DFT results

According to r2SCAN+D3(BJ), a Pb-for-Sb substitution (site 2 of 2) in AuSb₄Te₇ (P3̄m1, #164) (1 out of 12) has a lattice parameter along the a axis of 4.258 Å, a lattice parameter c of 23.57 Å, a ⟨d_NN⟩ (dopant site, 6-fold coordination) of 3.192 Å and a change in cell volume per atom of -0.164 %.
Experimentally, InN (F-43m) has a = 4.98 Å (cubic, 300 K) and a density of 6.97 g/cm³ (cubic, X-ray). According to r2SCAN, InN (F-43m) has a lattice parameter along the a axis of 5.004 Å, a density ρ of 6.828 g/cm3, a mean NN distance of 2.167 Å and a mean In–neighbor distance (4 nearest neighbors) of 2.167 Å.
At the r2SCAN level, Ag₅Al₃ (C2/m, #12) shows a lattice parameter along the a axis of 11.87 Å, a b of 2.946 Å and a lattice parameter c of 9.492 Å.
When C2H12B2N2 (P21/c) is measured, a = 4.576, b = 6.811 Å (single crystal, 100 K, single-crystal diffraction, on the paper's own axes). According to HSE06+D3, C2H12B2N2 (P21/c) (at 6 GPa) has a lattice parameter along the a axis of 4.192 Å, a b of 6.262 Å, a lattice parameter c of 9.150 Å, a density ρ of 1.355 g/cm3, a mean NN distance of 1.107 Å and a min. H–1NN distance of 1.018 Å.
As measured, Zr (P63/mmc) has a = 3.231, c = 5.148 Å. At the BEEF-vdW level, alpha-Zr shows a lattice parameter along the a axis of 3.237 Å and a lattice parameter c of 5.176 Å.
As measured, MnFe2O4 (Fd-3m) has a = 8.511 Å (spinel). At the HSEsol level, spinel MnFe₂O₄ shows a lattice parameter along the a axis of 8.431 Å.
At the r2SCAN level, Ga₃Al₂As₅ (Imm2, #44) shows a lattice parameter along the a axis of 4.014 Å, a b of 20.05 Å, a lattice parameter c of 5.668 Å, a density ρ of 4.643 g/cm3 and a mean NN distance of 2.454 Å.
At the r2SCAN level, HfCoAl₅ (P4/mmm, #123) shows a lattice parameter along the a axis of 4.080 Å and a lattice parameter c of 6.621 Å.
According to PBEsol, Fe₂Pt₅Ni₃ (C2/m, #12) has a lattice parameter along the a axis of 8.419 Å, a b of 3.668 Å, a lattice parameter c of 8.492 Å, a density ρ of 16.00 g/cm3, a mean NN distance of 2.593 Å and a β angle of the conventional unit cell of 90.47 °.
At the HSE06 level, RaMgAsH (P3m1) shows a lattice parameter along the a axis of 4.560 Å, a lattice parameter c of 5.303 Å, a density ρ of 5.673 g/cm3 and a mean NN distance of 2.295 Å.
According to r2SCAN+D3(BJ), a N-for-S substitution (next to 3 Nb) in NbMoS₂Se₂ (Imm2, #44) (1 out of 8) has a lattice parameter along the a axis of 3.311 Å, a b of 25.27 Å, a lattice parameter c of 5.702 Å, a ⟨d_NN⟩ (dopant site, 3-fold coordination) of 2.007 Å and a change in cell volume per atom of -0.711 %.
Measurements on GaP (P63mc) find a = 3.842, c = 6.335 Å (nanostructure, synchrotron X-ray diffraction). Measurements on unstrained GaP (F-43m) find a density of 4.13 g/cm³ (theoretical density). At the r2SCAN level, wurtzite GaP ((112̄0) biaxial strain, ε = +0.5%) shows a lattice parameter along the a axis of 3.854 Å, a lattice parameter c of 6.368 Å, a density ρ of 4.097 g/cm3, a mean NN distance of 2.361 Å, a min. P–1NN distance of 2.361 Å and a first-shell P bond distance (max.) of 2.378 Å.
Experimentally, VRh (P4/mmm) at ambient pressure has a = 2.749, c = 3.595 Å (diffraction). At the r2SCAN level, VRh (P4/mmm) (at 3 GPa) shows a lattice parameter along the a axis of 2.708 Å, a lattice parameter c of 3.611 Å, a density ρ of 9.646 g/cm3, a mean NN distance of 2.632 Å, a min. V–1NN distance of 2.632 Å and a first-shell V bond distance (max.) of 2.708 Å.
At the r2SCAN level, Pd₂GaAl₂ (P3̄m1, #164) shows a lattice parameter along the a axis of 4.214 Å, a lattice parameter c of 5.194 Å, a density ρ of 6.997 g/cm3 and a mean NN distance of 2.528 Å.
At the r2SCAN level, Cr₂Pd₃Pt₅ (Pm, #6) (spin polarization neglected) shows a lattice parameter along the a axis of 6.117 Å, a b of 3.826 Å, a lattice parameter c of 6.138 Å, a density ρ of 16.17 g/cm3 and a mean NN distance of 2.675 Å.
According to r2SCAN, Ba3SiSe (Imma) has a lattice parameter along the a axis of 8.486 Å, a b of 12.60 Å, a lattice parameter c of 8.154 Å, a density ρ of 3.955 g/cm3 and a mean NN distance of 3.171 Å.
At the r2SCAN level, Hf2TiW3C2 (P3m1) (+1.5% biaxial strain in the (0001) plane) shows a lattice parameter along the a axis of 3.095 Å, a lattice parameter c of 14.64 Å, a density ρ of 13.40 g/cm3, a mean NN distance of 2.365 Å, a min. W–1NN distance of 2.135 Å and a first-shell W bond distance (max.) of 2.148 Å.
At the HSE06 level, InGaAlAs₃ (P3m1, #156) shows a lattice parameter along the a axis of 4.114 Å, a lattice parameter c of 10.10 Å, a density ρ of 4.896 g/cm3, a mean NN distance of 2.482 Å and a shortest interatomic distance of 2.449 Å.
Experiment gives InVO4 (Cmcm) a = 5.765, b = 8.542, c = 6.592 Å (on the paper's own axes). According to LAK, InVO4 (Cmcm) has a lattice parameter along the a axis of 5.776 Å, a b of 8.566 Å and a lattice parameter c of 6.701 Å.
According to PBEsol, PrTeCl (P4/nmm, #129) has a lattice parameter along the a axis of 4.398 Å, a lattice parameter c of 8.120 Å, a density ρ of 6.426 g/cm3 and a mean NN distance of 3.028 Å.
When AuTeI (P21/c) is measured, a = 7.313, b = 7.624, c = 7.255 Å (crystal structure determination, on the paper's own axes). At the rVV10 level, AuTeI (P2₁/c, #14) shows a lattice parameter along the a axis of 7.178 Å, a b of 7.822 Å, a lattice parameter c of 7.520 Å and a unit-cell angle β of 106.07 °.
Experimentally, HoRh2 (Fd-3m) has a = 7.426 Å (C15 Cu2Mg type). At the PBE+D3 level, cubic Laves phase HoRh₂ shows a lattice parameter along the a axis of 7.440 Å.
At the r2SCAN level, ZrTaSi₂O₇ (C2, #5) (remark: doubtful: the cells may be in different spin or electronic states, so their differences needn't come from the stated change) shows a lattice parameter along the a axis of 6.671 Å, a b of 7.885 Å, a lattice parameter c of 5.017 Å, a β angle of the conventional unit cell of 98.51 ° and a mean Ta-site bond distance (CN = 6) of 2.132 Å.
Measurements on BaFeF4 (Cmc21) find a = 4.24 Å (on the paper's own axes). At the PBE+U level, BaFeF₄ (Cmc2₁, #36) shows a lattice parameter along the a axis of 4.312 Å, a b of 15.279 Å and a lattice parameter c of 5.859 Å.